DFT results

1. ZrRhSi (space group Pnma): r2SCAN plasma frequency along the a axis 2.5 eV, b-axis plasma energy 3.2 eV, ħω_p,c 3.4 eV
2. SiGe (space group C2/m), at 2 GPa: GFN1-xTB (tight binding) (remark: without LO-TO splitting) highest optical phonon frequency at Γ 437 1/cm; vs experimental value: Si0.5Ge0.5 (diamond-type random alloy, Fd-3m): highest zone-centre phonon 490 cm⁻¹ (film, 300 K, Raman scattering)
3. Ni₃(PO₄)(P₂O₇) (space group P2₁/c): r2SCAN+U shifted to the HSE06 gap n_b(589 nm) 1.20, 589 nm index of refraction with vibration direction approximately normal to (100) 1.54, refractive index at 589 nm at 5° to the c axis 1.72
4. InAl₃AsSb₃ (space group P3m1): PBEsol bulk elastic modulus 53 GPa
5. K₂SrI₂Cl₂ (space group I4/mmm): r2SCAN+rVV10 enthalpy of formation -2.1 eV/atom
6. Na₃TeF (space group Pm3̄m): LDA lowest optical-branch frequency at the BZ center (negative for an imaginary mode) 116.7 1/cm, average electronic part of the relative permittivity 4.242, directionally averaged long-wavelength refractive index 2.060, linear birefringence (e-ray index minus o-ray index) 0.000
7. C₁₆H₁₄O₄ (space group P1̄): r2SCAN+rVV10 average Bader charge of C 0.19 e, average Bader charge of H 0.13 e, average Bader charge of O -1.20 e
8. SmZrF₇ (space group P2₁): HSE06 (remark: 4f levels left out) calculated lowest direct bandgap 8.46 eV, calculated band gap with SOC 8.44 eV